At the DFT (PBEsol) level, RuTe2 (Pa-3) shows a volume of 21.8 Å³ per atom. In the lab, it shows a volume of 21.75 Å³/atom (diffraction). According to vdW-DF3-opt2, Rh<sub>3</sub>Al (P4/mbm) has a volume of 13.8 Å³ per atom. At the r2SCAN+D3(BJ) level, Bi<sub>3</sub>SbSe<sub>3</sub>Te<sub>3</sub> (R3m) shows a volume of 31.3 Å³ per atom. At the DFT (r2SCAN) level, Li<sub>6</sub>NBr<sub>3</sub> (Fm-3m) shows a volume of 18.0 Å³ per atom. As measured, it has a volume of 17.59 Å³/atom (diffraction). According to DFT (r2SCAN), Nb<sub>4</sub>Mn<sub>5</sub>Al (P4/mmm) has a volume of 14.6 Å³ per atom. According to SevenNet-l3i5 (machine-learned potential), Ru<sub>2</sub>AlSi (Fm-3m) has a volume of 13.0 Å³ per atom. At the DFT (r2SCAN) level, MgZr<sub>5</sub>N<sub>6</sub> (C2/m) shows a volume of 11.8 Å³ per atom. According to PBEsol+U, La<sub>2</sub>ZnHfO<sub>6</sub> (R-3) has a volume of 12.6 Å³ per atom.